Q: What conventional cell volume has been measured for Nb3Ge (A15, Pm-3n, Z = 2, nominal composition, annealed at 1350 C, sample contains Nb5Ge3, X-ray diffraction)?
A: 138.9 Å³, or 17.36 Å³ per atom.

Q: What conventional cell volume has been measured for CuAsH3O5 (P-1, 80 atoms per cell, diffraction)?
A: 810.9 Å³, or 10.14 Å³ per atom.

Task: give the experimental result for YbSn3 (Pm-3m, Z = 1, diffraction).
Answer: conventional cell volume 114.9 Å³, or 28.72 Å³ per atom

Task: give the experimental result for C12H8Br2CuN4 (P-1, 27 atoms per cell, 298 K, diffraction).
Answer: conventional cell volume 331.7 Å³, or 12.29 Å³ per atom

Q: What conventional cell volume has been measured for BaBOF3 (Pnma, Z = 4, diffraction)?
A: 340.1 Å³, or 14.17 Å³ per atom.

Task: give the experimental result for Zn2TiO4 (alloy, Fd-3m, Z = 8, powder X-ray diffraction).
Answer: conventional cell volume 607.5 Å³, or 10.85 Å³ per atom

Task: give the experimental result for AgHg2NO5 (Pnma, 36 atoms per cell, diffraction).
Answer: conventional cell volume 526.7 Å³, or 14.63 Å³ per atom

Task: give the experimental result for NiS (B8, P63/mmc, Z = 2, high-temperature modification).
Answer: conventional cell volume 54.31 Å³, or 13.58 Å³ per atom

Q: What conventional cell volume has been measured for BaSiPd (P213, Z = 4, powder X-ray diffraction)?
A: 296.2 Å³, or 24.68 Å³ per atom.

Task: give the experimental result for LiIr3 (Imm2, 8 atoms per cell, diffraction).
Answer: conventional cell volume 108.5 Å³, or 13.57 Å³ per atom

Task: give the experimental result for TiCr2 (C15, Fd-3m, Z = 8).
Answer: conventional cell volume 342 Å³, or 14.25 Å³ per atom

Q: What conventional cell volume has been measured for CsPbF3 (Pm-3m, Z = 1)?
A: 110.6 Å³, or 22.12 Å³ per atom.